Calculated properties

| Formula | Symmetry | Functional | Shear modulus of a randomly oriented polycrystal [GPa] | Polycrystalline Young's modulus E [GPa] | Isotropic Poisson ratio ν | Elastic constant C$_{11}$ [GPa] | Elastic constant C$_{12}$ [GPa] | Elastic constant C$_{13}$ [GPa] | experiment |
|---|---|---|---|---|---|---|---|---|---|
| hexagonal cesium manganese tribromide | P6$_{3}$/mmc | HSEsol | 5.57 | 14.9 | 0.332 | 27.2 | 9.2 | 5.1 | - |
| cubic sodium chlorate | - | r²SCAN0 | 16.6 | 42.3 | 0.276 | 60.5 | 16.8 | 16.8 | shear modulus = 13.8 GPa (cubic, 298 K, Hill average of single-crystal constants, ultrasonic pulse), Poisson's ratio = 0.277 (cubic, 298 K, Hill average of single-crystal constants, resonance), C11 = 48.97 GPa (298 K, ultrasonic pulse superposition), C12 = 14.2 GPa (cubic, single crystal, 298 K) |
| cubic trihafnium tetranitride | I-43d | HSEsol | 152 | 381 | 0.253 | 476 | 147 | 147 | - |
| rocksalt sodium bromide | Fm-3m | LAK | 15.4 | 38.0 | 0.236 | 51.7 | 10.1 | 10.1 | shear modulus = 11.6 GPa, Young's modulus = 29 GPa, Poisson's ratio = 0.26 (cubic, 293 K, polycrystal average from single-crystal data), C11 = 39.7 GPa (300 K), C12 = 9.7 GPa (rock-salt, single crystal, 293 K) |
| BaV2O6·H2O | P212121 | SCAN | 18.0 | 46.0 | 0.279 | 65.4 | 31.3 | 25.1 | - |
| chalcopyrite ZGP | I-42d | r²SCAN+D4 | 56.0 | 138 | 0.235 | 138 | 59.9 | 61.9 | - |
| cubic boron monoarsenide | F-43m | HSE06 hybrid DFT | 139 | 317 | 0.137 | 296 | 70.5 | 70.5 | shear modulus = 128 GPa (zincblende, single crystal, averaged), Young's modulus = 388 GPa (cubic, single crystal), Poisson's ratio = 0.22 (cubic), C11 = 285 GPa (cubic, single crystal, 298 K), C12 = 76 GPa (single crystal, 295 K, picosecond interferometry) |
| cubic GaV$_{4}$S$_{8}$ | F-43m | RPBE | 42.0 | 104 | 0.234 | 110 | 42.6 | 42.6 | - |
| scandium orthoaluminate perovskite | - | vdW-DF3-opt2 | 124 | 313 | 0.260 | 440 | 152 | 135 | shear modulus = 140 GPa (perovskite, isotropic aggregate) |